Computed values

Sr₂MnPt₃As₄ (space group P4̄m2)
functional: r2SCAN meta-GGA
average volume per atom: 20 Å3/atom

TmTl(110)/SmSF(001) interface
functional: r2SCAN+rVV10 with HSE06 band edges
remark: this method failed a lab check: a barrier's change between two metals on one substrate; 4f levels left out
n-SBH: -0.383 eV
p-SBH: 2.42 eV

ferroelectric lithium metatantalate
functional: r2SCAN (on a learned potential's structures, which DFT didn't relax again where its forces were small, with any size correction from that potential's own relaxations)
remark: here with no correction for the supercell's size
oxygen vacancy migration energy for three-dimensional diffusion: 0.92 eV

vanadium(II) selenide (space group P6₃/mmc)
functional: r2SCAN meta-GGA
linear thermal expansion coefficient αa at 300 K: 9.8 ppm/K
linear thermal expansion coefficient αb at 300 K: 9.8 ppm/K
coefficient of thermal expansion (CTE) in the c direction at 300 K: 13.5 ppm/K

SbP2O6 (space group Cmcm)
functional: r2SCAN meta-GGA
Re εr at 633 nm wavelength: 3.0
imaginary dielectric function ε2(633 nm): 0.05

Zr₀.₅₆Y₀.₃₁Ta₀.₁₃O₁.₉₁ glass
functional: r2SCAN+rVV10
remark: a learned potential made the glass
mass density: 5.838 g/cm^3
Young's modulus (Y): 132.929 GPa
average cation coordination number: 6.441
average bond length d_avg: 2.170 Å
ΔEf: -3.652 eV/atom

PdPtSbO₆ (space group C2/c)
functional: HSE06 hybrid DFT
calculated E_gap: 1.2 eV

Hf₂FeSi₂ (space group P4/mbm)
functional: r2SCAN meta-GGA
Hf 5d orbital occupancy per atom: 3.3
centroid of the occupied Hf 5d PDOS (EF = 0): -2.66 eV
Fe 3d orbital occupancy per atom: 6.8
centroid of the occupied Fe 3d PDOS (EF = 0): -2.28 eV
Si 3p orbital occupancy per atom: 3.0
centroid of the occupied Si 3p PDOS (EF = 0): -3.78 eV

spinel magnesium orthogermanate, pH: 7
functional: a Pourbaix diagram (r2SCAN, with tabulated energies of ions and oxides)
Gibbs free energy relative to the stable Pourbaix phases at 1.23 V and pH 7: 0.14 eV/atom
atomic fraction lost to dissolution or gas evolution at pH 7 and 1.23 V (excluding O and H): 100 %
volume ratio of oxygen-containing solid products to the parent phase at pH 7 and 1.23 V: 0.0

CuNiP₂O₇ (space group C2)
functional: r2SCAN+U
magnetic moment: 0.0 Bohr magnetons per atom

Ca₂HfO₄ (space group Pbam), (111) surface plane, top layer 2 O, then CaO, from the bulk band edges
functional: HSE06 hybrid DFT
surface ionisation energy: 5.9 eV

La3Y3ScSe8 (space group R-3m), neutral Sc-on-La antisite, 30-atom cell, from the pure elements
functional: BEEF-vdW
remark: doubtful: it includes the strain energy of another functional's geometry
ΔEf: 1.1 eV